Computed values

## π-GdBO3 (C2/c, no. 15)
r2SCAN results
rms displacement at 298 K (O, a): 0.072 Å
rms displacement at 298 K (O, b): 0.072 Å
rms displacement at 298 K (O, c): 0.069 Å

## Al4InN2P3 (R3m, no. 160)
SevenNet-0 (machine-learned potential) results
bulk modulus: 96 GPa

## VBiBa2O6 (Cmc21, no. 36), p-type transport
r²SCAN with spin–orbit coupling results
remark: The holes are so heavy that they may hop rather than move in bands, which the calculation assumes
highest power factor over relaxation time (300 K): 7.6 ×10¹⁰ W/(m K² s)
highest power factor over relaxation time (600 K): 12 ×10¹⁰ W/(m K² s)
highest power factor over relaxation time (900 K): 15 ×10¹⁰ W/(m K² s)

## As2S5 (Fdd2, no. 43)
the RPA on formation and cohesion (on r²SCAN's orbitals) results
cohesive energy by the RPA: 2.83 eV per atom

## MgSrBaAs2 (Cmc21, no. 36), at 1 GPa
PBEsol results
remark: doubtful
mean electronic relative permittivity: 9.361
long-wavelength refractive index (mean over directions): 3.060

## Ga2CuCaBa2F14 (C2/c, no. 15)
r2SCAN results
rms displacement at 298 K (Ba, a): 0.094 Å
rms displacement at 298 K (Ba, b): 0.099 Å
rms displacement at 298 K (Ba, c): 0.102 Å
rms displacement at 298 K (Ca, a): 0.098 Å
rms displacement at 298 K (Ca, b): 0.086 Å
rms displacement at 298 K (Ca, c): 0.083 Å

## Fm-3m NiSi2(111) on Pnma SrIn2O4(100)
r²SCAN+rVV10 results
remark: this method failed a lab check: work of separation
work of separation: 2.26 J/m²

## CsGeTaSe5 (P-1)
r²SCAN+rVV10 results
electrons per atom (filled shells, Cs 5p): 6.0
band centre from the valence band top (filled shells, Cs 5p): -7.82 eV
electrons per atom (filled shells, Ge 4s): 1.3
band centre from the valence band top (filled shells, Ge 4s): -9.22 eV
electrons per atom (filled shells, Ge 4p): 2.3
electrons per atom (filled shells, Ta 5d): 3.6

## tetragonal HfO2 (001) covered by CrB-type TaB (010)
r²SCAN+rVV10 results
shortest distance across: 2.00 Å
interface dipole: -0.13 eV

## C5H10ErNO8 (P21, no. 4)
r²SCAN+rVV10 results
field gradient Vzz (N): 2.32 ×10²¹ V/m²
field gradient's asymmetry (N): 0.34
quadrupole coupling size (N): 1.15 MHz
highest NQR line (N): 0.959 MHz

## BeCdTe2 (P-4m2, no. 115)
r²SCAN+rVV10 shifted to the HSE06 gap results
calculated onset above band gap: 0.20 eV
onset of direct absorption at 10 per μm: 3.29 eV
direct absorption at 589 nm: 0.00 per μm
efficiency of an ideal solar cell 0.5 μm thick by direct absorption: 10.1 %

## AlAu3Pd4 (I4/mmm, no. 139)
EAM (force field) results
remark: doubtful: it relaxed to a cell whose proportions differ from the given one's by over 8%
bulk modulus: 161 GPa

## In2Si2O7 (C2/m), +2% uniaxial strain along [001]
optB86b-vdW results
volume: 12.3 Å³ per atom
experiment: unstrained In2Si2O7 (C2/m): volume = 11.89 Å³/atom (300 K, diffraction)

## AlAgO2 (Pna21, no. 33)
evGW@r²SCAN results
calculated band gap: 3.10 eV
experiment: band gap = 2.95 eV (powder)

## spinel MgY2Te4
r²SCAN+rVV10 results
mean Bader basin volume (Y): 16.4 Å³
mean Bader basin volume (Mg): 7.8 Å³
mean Bader basin volume (Te): 50.6 Å³

## AlCdAgTe3 (Cm, no. 8), Si_Al
HSE06 results
transition level above valence band (+1/0): 0.86 eV
transition level below conduction band (+1/0): 0.46 eV
transition level above valence band (0/-1): 1.14 eV
transition level below conduction band (0/-1): 0.19 eV

## PdNi2Ti3 (P4/mmm, no. 123)
r2SCAN results
calculated band gap: 0.00 eV

## AlZr2B2 (Cmmm, no. 65)
r2SCAN results
plasma frequency: 3.72 eV
rms Fermi velocity: 5.47 ×10⁵ m/s
resistivity times mean free path: 20.4 ×10⁻¹⁶ Ω m²
lowest plasma frequency: 3.11 eV
highest plasma frequency: 4.36 eV
resistivity times mean free path along best axis: 14.5 ×10⁻¹⁶ Ω m²

## Sn2ZnMgAs4 (I-4, no. 82), Al_Mg, in the growth limit that most favours this defect
r²SCAN+rVV10 with HSE06 band edges results
formation energy with Fermi level in mid gap: -0.02 eV

## HfSr2GeO6 (P4/mmm, no. 123), (100) slab, Sr2O2 termination above HfGeO4, from the bulk band edges
HSE06 results
surface ionization energy: 5.03 eV

## Pt2Ir (P-3m1, no. 164)
r2SCAN results
formation energy: 0.06 eV per atom

## 4H-SiC (P63mc), P on C's site next to interstitial C
HSE06 results
remark: P_C–C_i(+3) has rearranged away from the named sites; shallow levels aren't counted
highest stable charge: 3 e

## GeTeSe (Immm, no. 71)
r²SCAN with spin–orbit coupling results
remark: The undoped crystal's own electrons and holes change the coefficient by 10 μV/K or more up to 10²¹ per cm³ at 300 K, up to 10²¹ at 600 K and up to 10²¹ at 900 K, and the second set's often at heavier doping and lower temperature too. Those values hang on the overlap, and on giving electrons and holes the same relaxation time. r2SCAN can close a real gap
undoped Seebeck coefficient (300 K): 6 μV/K
undoped Seebeck coefficient (600 K): 6 μV/K
undoped Seebeck coefficient (900 K): 4 μV/K

## Tl3NdEr2S6 (C2/m)
r²SCAN+rVV10 results
formation energy: -1.72 eV per atom

## WNbTa2C2 (P3m1, no. 156), neutral V_Ta (site 1 of 2), supercell of 24 atoms
rMS-RPBEl results
density of states within about 0.4 eV of the Fermi level: 0.378 states/eV per atom

## In3RhIr2Zr3 (P-62m, no. 189)
PET-MAD-S 1.6 (machine-learned potential) results
shear modulus (Hill average): 55.88 GPa
Young's modulus (Hill average): 148.1 GPa
elastic constant C11: 228.5 GPa
elastic constant C12: 130.0 GPa
elastic constant C13: 113.1 GPa
elastic constant C33: 149.6 GPa

## DyBa2SbO6 (Fm-3m, no. 225), V_Sb
r²SCAN with HSE06 band edges results
unpaired electrons (charge -5): 0.00

## melt-quenched amorphous SiMgBON (27.9 at.% Si, 6.8 at.% Mg, 3 at.% B, 53 at.% O and 9.4 at.% N)
r²SCAN+rVV10 results
remark: a learned potential made the glass; the cells have voids
harmonic heat capacity (500 K): 1.00 J/(g K)
harmonic heat capacity (600 K): 1.07 J/(g K)

## GeSb4Te6S (P-3m1)
r²SCAN+rVV10 results
energy above hull: 18 meV/atom
cohesive energy: 2.92 eV/atom
density: 6.16 g/cm³
formation energy with spin-orbit coupling: -0.129 eV/atom

## 1T-ZrS2, F_S, in the growth limit that most favours this defect
r²SCAN+rVV10 with HSE06 band edges results
remark: further charges may be stable
formation energy with Fermi level at valence band top (charge +1): -0.52 eV
formation energy with Fermi level at valence band top (charge 0): 1.14 eV

## sillimanite-type LiZnSO4F
r2SCAN results
electronic permittivity: 2.59
ionic permittivity: 5.54
refractive index: 1.61
birefringence: 0.042
reflectance below the gap: 0.055
electronic polarisability: 7.17 Å³ per formula unit

## InBiO3 (R-3, no. 148)
r2SCAN results
volume: 14.3 Å³ per atom
experiment: InBiO3 (Pna21): volume = 13.99 Å³/atom (diffraction)